| formula | space group | case | theory | result | measured |
|---|---|---|---|---|---|
| tetragonal Zr2TaRh | P4/mmm | - | PBEsol+DMFT | coefficient of the T-linear term in the electronic heat capacity 8.556 mJ/(mol K²) | - |
| orthorhombic NaEuPd2Sn4 | Amm2 | - | r2SCAN | E_above_hull 0.0 meV atom⁻¹; atomization energy per atom 3.64 eV atom⁻¹; density of states at the Fermi level 0.43 per eV per atom; bare electronic specific heat coefficient γ 8.16 mJ/(mol K²); ρ 7.67 g/cc; formation energy with SOC -0.573 eV atom⁻¹ | - |
| trigonal SbSe | P-3m1 | - | r2SCAN+rVV10 | E_above_hull 22 meV atom⁻¹; atomization energy per atom 2.97 eV atom⁻¹; density of states at the Fermi level 0.03 per eV per atom; bare electronic specific heat coefficient γ 0.14 mJ/(mol K²); ρ 5.94 g/cc; formation energy with SOC -0.212 eV atom⁻¹ | - |
| hexagonal NiZn2In | P6_3/mmc | - | PBEsol+DMFT | coefficient of the T-linear term in the electronic heat capacity 2.892 mJ/(mol K²) | - |
| Si2ON2 | Cmc21 | - | r2SCAN | V(300 K) 11.96 Å³ per atom; theoretical density at a temperature of 300 K 2.78 g/cc; static bulk modulus 136 GPa; bulk modulus K at T = 0 K 140 GPa; bulk modulus K at T = 300 K 140 GPa; heat capacity C_p at 300 K 68.0 J/(mol K) | volume 11.76 Å³/atom (diffraction), density 2.81 g/cm³ (orthorhombic, theoretical (full) density) |
| trigonal V3S2Se4 | P-3m1 | at the lattice parameters of Sn3S2Se4 | PBEsol+DMFT | coefficient of the T-linear term in the electronic heat capacity 197.46 mJ/(mol K²) | - |
| GaS | C2/m | - | r2SCAN+rVV10 | S_vib(50 K) 5.8 J/(mol K); S_vib(100 K) 17.8 J/(mol K); S_vib(200 K) 40.4 J/(mol K); S_vib(298 K) 57.4 J/(mol K); S_vib(600 K) 90.4 J/(mol K); S_vib(1000 K) 115.4 J/(mol K) | GaS (P63/mmc): standard entropy 13.8 cal/(mol K) (298 K) |
| hexagonal BaGe3 | P6_3/mmc | - | PBEsol with the coupling to phonons | γ 6.03 mJ/(mol K²) | BaGe3 (I4/mmm): Sommerfeld coefficient 6.32 mJ/(mol K²) (from the heat capacity, on a polycrystal) |